composition & method & value [cm3/mol] \\
\hline
ZnO (Fm-3m): Excess molar volume parameter W_V of rocksalt MgxZn1-xO, with excess volume W_V x(1-x) over a straight line between rocksalt ZnO and MgO (positive is expansion), from Mg fractions x of about 0.25 to 0.71 and pure MgO. The uncertainty is 0.016, so it is within two standard deviations of zero & experiment & 0.025 \\